Crystal, Space group, Case, Theory, Remark, Result, experiment
Pt6Ca2As, "C2/m, no. 12", -, r2SCAN meta-GGA, -, spectral extent of optical hyperbolicity 0.00 eV; average imaginary part of the interband relative permittivity (800–2500 nm) 42, -
amorphous Hf50Mg26Al24 oxynitride with 50% N, -, -, r2SCAN+rVV10, a learned potential made the glass, ion-clamped dielectric constant 4.98; static relative permittivity 19.4, -
Fm-3m Pb(100) on I4/m Hf5Te4(110), -, -, r2SCAN+rVV10, -, W_sep 0.850 J/m²; smallest cross-interface atomic separation 3.08 Å; work function of Pb minus that of Hf5Te4 0.343 eV, -
C24H28N2O6, "P-1, no. 2", -, r2SCAN+rVV10, -, stiffness coefficient c24 -4.7 GPa; stiffness coefficient c25 -4.8 GPa; stiffness coefficient c26 2.3 GPa; stiffness coefficient c34 -4.5 GPa; stiffness coefficient c35 -2.0 GPa; stiffness coefficient c36 -0.9 GPa, -
Ba2SeH2, "P-3m1, no. 164", at a pressure of 2 GPa, r2SCAN+D4, -, static εr 9.3, -
NaCdAs, P-6m2, -, mBEEF, -, mean atomic volume 25.9 Å^3/atom, NaCdAs (Pnma): volume = 22.71 Å³/atom (diffraction)
Y4TiO4Se4, C2/m, -, r2SCAN + SOC, "The undoped crystal's own electrons and holes change the coefficient by 10 μV/K or more up to 10¹⁸ per cm³ at 600 K and up to 10²⁰ at 900 K, and the second set's often at heavier doping and lower temperature too. Those values, of which some even have their sign reversed, hang on the gap, and on giving electrons and holes the same relaxation time. r2SCAN usually makes a gap too narrow. HSE06 gives these bands a gap of 1.18 eV", intrinsic σ/τ at 300 K 2.5e-05 ×10¹⁸ per Ω m s; intrinsic σ/τ at 600 K 0.033 ×10¹⁸ per Ω m s; intrinsic σ/τ at 900 K 0.42 ×10¹⁸ per Ω m s, -
WNi4P16, C2/c, -, r2SCAN meta-GGA, -, P–P nearest-neighbor distance 2.19 Å; Ni–P nearest-neighbor distance 2.21 Å; W–P nearest-neighbor distance 2.47 Å, -
MnAgZn2, P4/mmm, -, r2SCAN meta-GGA, -, stiffness coefficient c11 159 GPa; stiffness coefficient c12 51.0 GPa; stiffness coefficient c13 92.0 GPa; stiffness coefficient c33 117 GPa; stiffness coefficient c44 67.2 GPa; stiffness coefficient c66 28.5 GPa, -
ZnBe3Te4, P-43m, "Be vacancy, in the growth that favours it most", r2SCAN with HSE06 band edges, -, formation energy at the VBM for charge state +2 2.56 eV; formation energy at the VBM for charge state +1 2.28 eV; formation energy at the VBM for charge state 0 1.62 eV; formation energy at the VBM for charge state -1 2.04 eV; formation energy at the VBM for charge state -2 2.86 eV, -
Mn3Be3Se4Te2, "P3m1, no. 156", -, MACE-MPA-0 (machine-learned potential), not the ground state, lowest Γ-point phonon frequency excluding acoustic modes (imaginary reported as negative) 16.61 cm⁻¹, -
NbSc, "P21/m, no. 11", -, r2SCAN meta-GGA, -, intensity reflection coefficient at 450 nm 62 %; intensity reflection coefficient at 550 nm 61 %; intensity reflection coefficient at 633 nm 61 %; intensity reflection coefficient at 650 nm 61 %, -